The atomic electron affinity of hydrogen is 73 kJ/mol.

The atomic electron affinity of helium is not positive, as its atom forms no stable anion.

Lithium has an atomic electron affinity of 60 kJ/mol.

Beryllium has no positive atomic electron affinity: its atomic anion is unbound.

In the gas phase, boron has an atomic electron affinity of 27 kJ/mol as a free atom.

What is the atomic electron affinity of carbon? It is 122 kJ/mol.